Simulation summary

[r²SCAN+rVV10] Y₄GePTe₂ [#10]: DOS at E_F = 0.27 per eV per atom
[HSE06+SOC] Sr2IrNbO6 [C2/m], holes: S (300 K, doping 1e+18 cm⁻³) = 725 uV/K, S (300 K, doping 1e+19 cm⁻³) = 527 uV/K, S (300 K, doping 1e+20 cm⁻³) = 331 uV/K, S (300 K, doping 1e+21 cm⁻³) = 149 uV/K
[r²SCAN+rVV10] rock-salt KCl [Fm-3m]: n-type DOS effective mass = 0.45 m_0, 300 K effective density of conduction-band states N_C = 7.5e+18 cm⁻³, ΔE to next CB = 2.96 eV, m_h = 3.5 m_0, density of states effective mass of holes = 6.9 m_0, effective density of states for holes at T = 300 K = 4.6e+20 cm⁻³
[r²SCAN] Cd2Ge7O16 [P-4b2]: modulus of rigidity (G) = 41.7 GPa, Young's modulus of elasticity = 113 GPa, Poisson coefficient = 0.36, D_calc = 5.54 g/cm3, bulk modulus (K) = 131 GPa, universal anisotropy index A^U = 0.66; vs experiment: density = 5.6 g/cm³
[r²SCAN+rVV10] RbKAgI₃ [#11]: hull distance = 26 meV per atom, cohesive energy (E_coh) = 2.76 eV atom⁻¹, D_calc = 4.09 g/cm3, E_form (SOC) = -1.195 eV atom⁻¹
[r²SCAN] Ni₂TiGe [#194]: Ni 3d electron count per atom (filled states) = 8.8, DOS-weighted average of E − E_F over occupied Ni 3d states = -2.57 eV, Ti 3d electron count per atom (filled states) = 2.9, DOS-weighted average of E − E_F over occupied Ti 3d states = -2.33 eV, Ge 4s electron count per atom (filled states) = 1.4, DOS-weighted average of E − E_F over occupied Ge 4s states = -9.97 eV
[r²SCAN] Sc₂HfZnN [#123]: wavelength of the reflectance dip = 610 nm, dip reflectance = 44 %
[GFN1-xTB (tight binding)] hexagonal diamond Sn [P63/mmc], -0.5% biaxial strain in the (0001) plane: average volume per atom = 34.3 Å3/atom; vs experiment: unstrained Sn (I41/amd): volume = 27.06 Å³/atom (298 K, diffraction)
[r²SCAN] Rh₂AgB [#160]: colour parameter L* = 79, color coordinate a* = 1, CIELAB b* (+ yellow, − blue) = 6, CIE 1976 a,b chroma = 7
[r²SCAN] Y₂RhGe₂ [#127]: computed E_g = 0.00 eV
[r²SCAN] Mg₃Pt₃In₂ [#193]: d_NN(Mg–Pt) = 2.67 angstrom, minimum In–In interatomic distance = 2.81 angstrom
[r²SCAN] CuCrO₄ [#15]: C46 = -1.1 GPa
[r²SCAN] ScTi₂Mo [#123]: ε_2^inter(0.5 eV) = 66, ε_2^inter(0.75 eV) = 44, ε_2^inter(1 eV) = 34, ε_2^inter(1.25 eV) = 25, ε_2^inter(1.5 eV) = 22, ε_2^inter(2 eV) = 22
[r²SCAN] CeScSe3 [Cmcm]: average Ce Bader charge = 1.82 e, average Sc Bader charge = 1.81 e, average Se Bader charge = -1.21 e
[HISS] Ti₃WCo₂ [#123]: average volume per atom = 13.8 Å3/atom
[r²SCAN] Na2BeO2 [P21/c], (102) surface: surface formation energy = 0.73 J m⁻²
[r²SCAN] Ba2Pd6SiAs [R-3m]: plasma frequency ω_p = 3.02 eV, root-mean-square Fermi velocity = 4.25 ×10⁵ m/s, product of resistivity and mean free path = 25.0 ×10⁻¹⁶ Ω m², min. plasma freq. = 2.48 eV, max. plasma freq. = 3.26 eV, ρλ product along the best axis = 22.5 ×10⁻¹⁶ Ω m²
[r²SCAN] Ga₂GeS [#122], at T = 300 K: lattice thermal conductivity κ_L in the a direction = 9.3 W/(m K), lattice thermal conductivity κ_l in the b direction = 9.3 W/(m K), lattice thermal conductivity along the c axis = 9.3 W/(m K)
[r²SCAN] Sr₂Ir₂O₇ [#227]: ε_2^inter(3 eV) = 2.5, ε_2^inter(5 eV) = 3.2
[r²SCAN+U shifted to the HSE06 gap] Li₂CuNiO₄ [#15]: long-wavelength index of refraction = 2.50, high-frequency dielectric constant ε_∞ = 6.24, real refractive index (589 nm) = 2.85, optical birefringence (λ → ∞) = 0.381, birefringence value (Δn) at λ = 589 nm = 0.461, lowest photon energy with direct absorption coefficient α_dir ≥ 1 μm⁻¹ = 2.41 eV
[r²SCAN] Ca₂AlRhO₅ [#36]: main Raman peak position = 651 cm-1, area percentage of the strongest Raman peak = 28, scattering efficiency of the strongest Raman line = 380 ×10⁻⁹ per cm per sr, spectrally integrated Raman efficiency (all bands) = 1400 ×10⁻⁹ per cm per sr, ⟨ε_∞⟩ = 4.70
[GGA-PBEsol] CoSnF₆ [#148], Mn(Co) center, site fraction 1/4: total magnetic moment per cell = 14 Bohr magnetons, largest local magnetic moment (spin contribution) = 4.292 Bohr magnetons
[r²SCAN+rVV10] ordered K₀.₈Na₀.₂Cl [#166]: formation enthalpy = -2.25 eV atom⁻¹
[r²SCAN+SOC] Na₅InCl₈ [#65]: spin-splitting energy ΔE (VB) = 0.00 meV, spin-splitting parameter α of the valence band = 0.00 eV Å, spin-splitting energy ΔE (CB) = 0.00 meV, conduction-band spin-splitting constant α = 0.00 eV Å
[r²SCAN with HSE06 band edges] Ba₃GeO₅ [#140], Va(O) center, growth environment most conducive to this defect, lattice site 4c (0, 0, 0) (remark: further charges may be stable; The perfect crystal gains by a distortion that a defect or a carrier set off in another calculation, so it is probably unstable at 0 K, and these numbers are for the undistorted form): defect formation energy of the +2 charge state for E_F at the valence band edge = -4.26 eV, defect formation energy of the +1 charge state for E_F at the valence band edge = -1.52 eV, defect formation energy of the 0 charge state for E_F at the valence band edge = 2.43 eV
[HSE06 with spin-orbit coupling where it matters, over all directions] tellurobismuthite (Bi₂Te₃): electron effective mass = 0.16 m_0; vs experiment: electron mass = 0.58 m_e (tetradymite, density-of-states)
[r²SCAN+rVV10] Fddd Ag2SO4(001) on P42/ncm AuBr(001): work of separation per unit area = 0.27 J m⁻², closest atomic contact across the interface = 2.89 angstrom, interface dipole = 0.52 eV
[r²SCAN] SrIrZnGa [#160]: average Sr Bader charge = 1.38 e, average Ir Bader charge = -1.59 e, average Zn Bader charge = 0.00 e, average Ga Bader charge = 0.21 e
[r²SCAN] Nb₄Mo₁₁B₂₀ [#71]: average Nb Bader charge = 1.46 e, average Mo Bader charge = 0.77 e, average B Bader charge = -0.71 e
[r²SCAN] Na₂OsO₅ [#9]: Pugh ratio (K/G) = 2.38, speed of longitudinal sound waves = 3.28 km/s, transverse acoustic velocity = 1.70 km/s, v_m = 1.91 km/s, Θ_D = 236 K, minimum lattice thermal conductivity = 0.64 W/(m K)
[B1WC] Mg5HgS4Se2 [P3m1], -1.5% biaxial strain in the (11-20) plane: lowest photon energy hν with α ≥ 10 μm⁻¹ = 4.162 eV, reflectance (589 nm) = 15.44 %, real refractive index (589 nm) = 2.294, 589 nm extinction coefficient = 0.004, real refractive index (193 nm) = 2.944, 193 nm extinction coefficient = 0.859
[r²SCAN] BaMg₄AuZn₂ [#166]: Fermi-level DOS projected onto Ba 5d orbitals (per eV per Ba atom) = 1.32, Fermi-level DOS projected onto Au 5d orbitals (per eV per Au atom) = 0.034, Fermi-level DOS projected onto Zn 3d orbitals (per eV per Zn atom) = 0.004